Simulation summary

1. orthorhombic NiTa2Se5: r2SCAN+rVV10 permittivity at 633 nm (ε1) 7.9, permittivity at 633 nm (ε2) 14
2. Zn11SiSb10 (P1), temperature: 600, bands: hse06, carriers: holes, doping: 19: perturbation theory (r2SCAN) electronic permittivity, as AMSET was given it 24.9
3. chalcopyrite GaLiTe2 (I-42d, no. 122): HSE06 calculated least direct gap 2.57 eV, calculated band gap with spin-orbit coupling 2.22 eV [lab value: band gap = 2.41 eV (chalcopyrite, single crystal, 298 K)]
4. tetragonal MgAg2Te2 (P4_2/nmc, no. 137): r2SCAN+rVV10 volume 28.0 Å³ per atom
5. cubic MnRb2I6 (Fm-3m, no. 225), (111) surface plane, 12.8 Å thick layer: HISS surface ionization energy 6.37 eV
6. rhombohedral Bi4Te5S (R-3m, no. 166): rev-vdW-DF2 calculated band gap 0.24 eV
7. orthorhombic V6TaZr (Amm2, no. 38), keeping the ZrTaNb6 lattice: r2SCAN calculated band gap 0.00 eV
8. tetragonal Al2CuRh (P4/mmm, no. 123): PBEsol lowest optical phonon at the zone centre (negative if imaginary) 92.87 cm⁻¹, resistivity from phonons at 300 K (in the basal plane) 12.08 μΩ cm, resistivity from phonons at 300 K (along c) 17.44 μΩ cm, electron-phonon coupling constant λ 0.499, electrons' mean free path at 300 K 9.093 nm
9. tetragonal CuTaSi2 (P4/nmm, no. 129): PBEsol (remark: without LO-TO splitting) highest zone-center phonon frequency 386 cm⁻¹
10. tetragonal Ni2YAs2 (P4/nmm, no. 129): r2SCAN density 7.46 g/cm³, energy above competing phases 47 meV/atom, cohesive energy 4.67 eV/atom, states at Fermi level 0.34 per eV per atom
11. orthorhombic BeHgS2 (Pna2_1, no. 33), mercury-site europium (EuHg), growth conditions most conducive to defect formation: r2SCAN with HSE06 band edges formation energy with Fermi level in mid gap 1.01 eV
12. cubic BiNiZr (F-43m, no. 216): r2SCAN states at the Fermi level per eV per atom of its element (Zr 4d) 1.10, states at the Fermi level per eV per atom of its element (Ni 3d) 0.48, states at the Fermi level per eV per atom of its element (Bi 6s) 0.043, states at the Fermi level per eV per atom of its element (Bi 6p) 0.18
13. hexagonal GaFe3Zr2 (P6_3/mmc, no. 194): r2SCAN+DMFT at 600 K with a fixed double counting magnetic ions' share of the states at the poorer edge of the gap by DMFT, taken as 0 if there is no gap or a wide band sets it 0.00 %
14. monoclinic KSm(SO4)2·H2O (P2_1/c, no. 14): HSE06 (remark: 4f levels left out) calculated least direct gap 7.53 eV
15. rhombohedral Ni3Pt2Co2 (R3m, no. 160), nickel-site silver (AgNi) (site 2 of 3), 8.33% Ag-doped: r2SCAN+rVV10 density of states within about 0.4 eV of the Fermi level 0.960 states/eV per atom, spin polarisation near the Fermi level -69.04 %, net spin moment of the cell 25.22 μB, largest spin moment on one atom 2.081 μB
16. rhombohedral SnZnF6 (R-3, no. 148), zinc self-interstitial (Zn_i): r2SCAN with HSE06 band edges (remark: further charges may be stable) emission width at 300 K (hole capture at charge 0) 0.72 eV
17. hexagonal Ir3TmB2 (P6/mmm, no. 191), electrons in the conduction band: HSE06 Seebeck coefficient at 300 K (doping 1e+18 per cm³) -6 μV/K, Seebeck coefficient at 300 K (doping 1e+19 per cm³) -6 μV/K, Seebeck coefficient at 300 K (doping 1e+20 per cm³) -6 μV/K, Seebeck coefficient at 300 K (doping 1e+21 per cm³) -6 μV/K
18. orthorhombic Co2FeY2 (Immm, no. 71): r2SCAN with spin–orbit coupling orbital moments (spins along c, Co) 0.067 μB, orbital moments (spins along b, Co) 0.061 μB
19. Ni3VTe2Se2 (Cmm2): r2SCAN with spin–orbit coupling spin magnetisation 0.17 T
20. tetragonal Ir2Mg4Sr (P4_2/mnm, no. 136): r2SCAN calculated band gap 0.00 eV
21. hexagonal PtLa2As2 (P6_3/mmc, no. 194): r2SCAN+rVV10 elastic constant (C11) 158 GPa, elastic constant (C12) 87.6 GPa, elastic constant (C13) 60.1 GPa, elastic constant (C33) 131 GPa, elastic constant (C44) 49.4 GPa
22. melt-quenched amorphous Si0.55N0.22H0.17O0.06 (density 2.617 g/cm³): r2SCAN (remark: a learned potential made the glass) static dielectric constant 14.856
23. cubic BiAuPd2 (Fm-3m, no. 225), (111) surface plane, top layer a half-occupied layer of Bi, then Pd: r2SCAN outer atoms move out from slab middle (Bi) -0.23 Å
24. monoclinic HfSe3 (P2_1/m, no. 11): OFR2 calculated band gap 0.40 eV [lab value: band gap = 1.02 eV]
25. hexagonal AgCaP (P-62m, no. 189), silver-site strontium (SrAg), growth conditions most conducive to defect formation: r2SCAN with HSE06 band edges formation energy with Fermi level in mid gap 1.92 eV
26. monoclinic AgCsSiTe3 (C2/m, no. 12): HSE06 calculated band gap 1.25 eV
27. C8H11N5O3 (P-1): r2SCAN+rVV10 energy above hull 142 meV/atom, cohesive energy 4.79 eV/atom, density 1.63 g/cm³
28. Hf2VCr3 (R-3m): r2SCAN density 10 g/cm³
29. tetragonal Zn2La4SrBaO10 (I422, no. 97): PBEsol lowest optical phonon at the zone centre (negative if imaginary) 38.15 cm⁻¹, mean electronic relative permittivity 4.843, long-wavelength refractive index (mean over directions) 2.201, birefringence (extraordinary less ordinary index) -0.039
30. rhombohedral BiAlScLiO6 (R3, no. 146): r2SCAN volume 11.0 Å³ per atom
31. Zr4TaIn3 (I4/mmm): r2SCAN elastic constant (C11) 182 GPa, elastic constant (C12) 42.9 GPa, elastic constant (C13) 108 GPa, elastic constant (C33) 123 GPa, elastic constant (C44) 83.9 GPa, elastic constant (C66) 23.6 GPa
32. SrCa4InAl5 (P-6m2): r2SCAN bulk modulus 42 GPa